Calculated properties

NiHf2N2 (I4/mmm) was studied in DFT-PBE, where its volume equals 11.9 Å³/atom.

Measurements on Li2Te (Fm-3m) find a volume of 22.93 Å³/atom (diffraction). antifluorite Li2Te (Fm-3m, #225) was studied in DFT (r2SCAN), where its volume equals 23.2 Å³/atom.

Within DFT (r2SCAN), rhombohedral BaPb2Bi (R-3m, #166) is found to have a volume of 34.9 Å³/atom.

Within DFT (r2SCAN), triclinic CaTeF6 (P1, #1) is found to have a volume of 14.9 Å³/atom.

As measured, RbAuS (Cmcm) has a volume of 29.63 Å³/atom (diffraction). Within HSEsol, RbAuS (Cmcm) is found to have a volume of 29.5 Å³/atom.

KSrTiRuO6 (F-43m) was studied in DFT (r2SCAN), where its volume equals 11.9 Å³/atom.

In the lab, PbS (Fm-3m) shows a volume of 26.15 Å³/atom (diffraction). galena (PbS) (Fm-3m) was studied in LAK, where its volume equals 28.1 Å³/atom.

CsCuF4 (P4/mmm) was studied in DFT-PBE, where its volume equals 16.7 Å³/atom.

Within r²SCAN+rVV10, antiperovskite Sr3SbN is found to have a volume of 27.5 Å³/atom.

In experiments on Mg2La (Fd-3m), the volume is 28.27 Å³/atom (diffraction). Within DFT-PBE, cubic Mg2La (Fd-3m, #227) is found to have a volume of 28.2 Å³/atom.

Within DFT-PBEsol, orthorhombic YSc2AlN4 (Cmmm, #65) is found to have a volume of 11.3 Å³/atom.

Ga2ScN3 (I-4m2) was studied in optB88-vdW, where its volume equals 12.8 Å³/atom.

TlSe-type In0.5Ga0.5Se was studied in r²SCAN+rVV10, where its volume equals 25.2 Å³/atom.

Within DFT-PBEsol, Ti2InC MAX phase (+2% biaxial strain in the (0001) plane) is found to have a volume of 15.1 Å³/atom.

Within DFT (r2SCAN), rhombohedral Nb4C3 (R-3m, #166) is found to have a volume of 12.5 Å³/atom.

Within DFT (LDA), tetragonal BAlP2 (P-4m2, #115) is found to have a volume of 15.4 Å³/atom.

Within DFT (LDA), tetragonal YScP2O8 (I-4m2, #119) is found to have a volume of 10.8 Å³/atom.

Experiment gives unstrained Cu (Fm-3m) a volume of 11.79 Å³/atom (293 K, diffraction). fcc Cu (-1.5% biaxial strain in the (001) plane) was studied in GFN1-xTB (tight binding), where its volume equals 13.9 Å³/atom.

monoclinic LiSrLaFeO6 (Cm, #8) was studied in r²SCAN+U, where its volume equals 11.3 Å³/atom.

When GaP (F-43m) is measured, the volume is 20.24 Å³/atom (diffraction). 3C-GaP was studied in DFT-PBEsol, where its volume equals 20.1 Å³/atom.

tetragonal SrRu2P2 (I4/mmm, #139) was studied in r²SCAN+rVV10, where its volume equals 18.1 Å³/atom.

La3Nb3Mo7S23 (C2/m) was studied in r²SCAN+rVV10, where its volume equals 19.2 Å³/atom.

Within DFT (r2SCAN), BeGeAs2 (I-42d) is found to have a volume of 19.8 Å³/atom.

Within rev-vdW-DF2, orthorhombic PdPtI8 (Pmmm, #47) is found to have a volume of 33.5 Å³/atom.